formula & symmetry & case & theory & remark & result & measured \\
\hline
BaCaAl4Se4Te4 & C222 & +1.5% uniaxial strain along [010], other dimensions held & r²SCAN & - & directional harmonic mean hole mass ⟨1/mh*⟩⁻¹ 0.635 m_e; strain energy 0.842 meV/atom; uniaxial tensile stress (negative in compression) 0.606 GPa & - \\
orthorhombic Al2PNbO8 & Cmmm & - & r2SCAN+D3(BJ) & - & directional harmonic mean hole mass ⟨1/mh*⟩⁻¹ 1.850 m_e & - \\
tetragonal magnesium gallium selenide (MgGa2Se4) & I-42m & - & GGA-PBEsol & doubtful & directional harmonic mean hole mass ⟨1/mh*⟩⁻¹ 0.327 m_e & - \\
Cu2CdSiSSe3 & Cm & - & GGA-PBEsol & - & directional harmonic mean hole mass ⟨1/mh*⟩⁻¹ 0.259 m_e; VRH shear modulus G 26.33 GPa; modulus of elasticity (Hill average) 70.52 GPa; Poisson's ratio (Voigt–Reuss–Hill average) 0.339; longitudinal sound velocity vl (polycrystalline) 4.529 km s⁻¹ & - \\
rhombohedral CsKH2 (cesium potassium hydride) & R3m & - & PBEsol+D4 & - & directional harmonic mean hole mass ⟨1/mh*⟩⁻¹ 0.740 m_e; VRH shear modulus G 8.62 GPa; modulus of elasticity (Hill average) 21.16 GPa; elastic stiffness c11 23.33 GPa; elastic stiffness c12 8.88 GPa & - \\
monoclinic Tl2PbI3Cl & Cm & - & MVS & doubtful & directional harmonic mean hole mass ⟨1/mh*⟩⁻¹ 1.258 m_e & - \\
Al2SiO5 & Cmcm & - & r²SCAN & - & directional harmonic mean hole mass ⟨1/mh*⟩⁻¹ 2.047 m_e; VRH shear modulus G 128.7 GPa; modulus of elasticity (Hill average) 327.0 GPa; Poisson's ratio (Voigt–Reuss–Hill average) 0.270; longitudinal sound velocity vl (polycrystalline) 10.57 km s⁻¹ & Al2SiO5 (andalusite, Pnnm): longitudinal speed of sound = 9.573 km/s (single crystal, Reuss average of single-crystal stiffnesses, Brillouin scattering); Al2SiO5 (sillimanite, Pnma): shear modulus = 91.5 GPa (298 K, Voigt-Reuss-Hill average), Young's modulus = 235.9 GPa, Poisson's ratio = 0.2705 (single crystal, isotropic average) \\
ZrS3 & P21/m & +4.5% shear strain between [001] and [010] & r²SCAN & doubtful & directional harmonic mean hole mass ⟨1/mh*⟩⁻¹ 0.758 m_e & unstrained ZrS3 (P21/m): hole mass = 0.87 m_e (along b, nano-ARPES) \\
cubic Sr3NiO4 (strontium nickel oxide) & Pm-3m & - & PBEsol+U & not the ground state & directional harmonic mean hole mass ⟨1/mh*⟩⁻¹ 0.950 m_e; largest on-site spin moment 1.856 μB & - \\
Sr2AgAs & R-3m & - & rMS-RPBEl & doubtful & directional harmonic mean hole mass ⟨1/mh*⟩⁻¹ 0.685 m_e & - \\
trigonal Sn2PtSe6 (tin platinum selenide) & P-31m & - & GLLB-SC & - & directional harmonic mean hole mass ⟨1/mh*⟩⁻¹ 0.397 m_e & - \\
scheelite-type YVO4 & I41/a & - & TM & - & directional harmonic mean hole mass ⟨1/mh*⟩⁻¹ 2.277 m_e & - \\